| Compound | Space group | Case | Functional | Remark | Mean atomic volume [Å³ per atom] | observed |
|---|---|---|---|---|---|---|
| SrIn3 | P6_3/mmc, No. 194 | - | r2SCAN | - | 28.9 | - |
| InSbS3 | Pnma | - | r2SCAN+rVV10 | - | 23.7 | - |
| HoIr2 | Fd-3m, No. 227 | - | r2SCAN | - | 17.6 | volume = 17.51 Å³/atom (diffraction) |
| CsAgIn2Br8 | P-3, No. 147 | - | r2SCAN+rVV10 | - | 33.6 | - |
| Co2Al5 | P6_3/mmc, No. 194 | - | B3LYP | - | 13.7 | volume = 13.67 Å³/atom (diffraction) |
| Y4Ga2Sn5 | P2/m | - | r2SCAN | - | 25.2 | - |
| LuHf3NiIr3Bi4 | R3m, No. 160 | - | r2SCAN+rVV10 | - | 21.7 | - |
| ZrTiFeAl3 | R3m, No. 160 | - | r2SCAN | doubtful | 16.1 | - |
| Sc4AsTe3 | Cmmm, No. 65 | - | r2SCAN | - | 24.3 | - |
| Nd10OSe14 | I4_1/acd, No. 142 | - | vdW-DF2 | - | 28.1 | volume = 25.10 Å³/atom (293 K, diffraction) |
| gamma-cesium tin bromide | - | - | HSE06 | - | 38.5 | - |
| Ti2Co4InAl | P4/mmm, No. 123 | - | r2SCAN | doubtful | 13.2 | - |
| Na3LuBr6 | P-31c, No. 163 | - | r2SCAN+rVV10 | - | 29.9 | - |
| Ti4GaAl | C2/m, No. 12 | - | r2SCAN | - | 16.3 | - |
| suzukiite (BaVSi2O7) | - | - | r2SCAN+U | - | 13.2 | - |
| Zr2Ni2Ga | P4/mbm, No. 127 | - | r2SCAN | - | 16.1 | - |
| ReP3 | Pnma, No. 62 | - | r2SCAN | - | 15.5 | - |
| Ti2TaW | F-43m, No. 216 | - | r2SCAN | - | 16.9 | - |
| Sr3SSe2 | P-3m1 | +1% uniaxial strain along [1-100] | LAK | - | 30.5 | - |
| TiNbMoCu | F-43m, No. 216 | (001)-plane biaxial strain: +1% | TM | - | 15.5 | - |
| α-potassium nitrate | - | - | r2SCAN | - | 15.5 | volume = 15.96 Å³/atom (298 K, diffraction) |
| InGa3Sb3As | Cm | - | LDA | - | 28.1 | - |
| AsO2 | Pmna | at 6 GPa | r2SCAN+D3(BJ) | - | 12.0 | AsO2 (Pnma) at ambient pressure: volume = 13.63 Å³/atom (diffraction) |
| zinc germanium phosphide | Aem2, No. 39 | - | PET-OMat-S (machine-learned potential) | - | 20.6 | ZnGeP2 (I-42d): volume = 20.05 Å³/atom (diffraction) |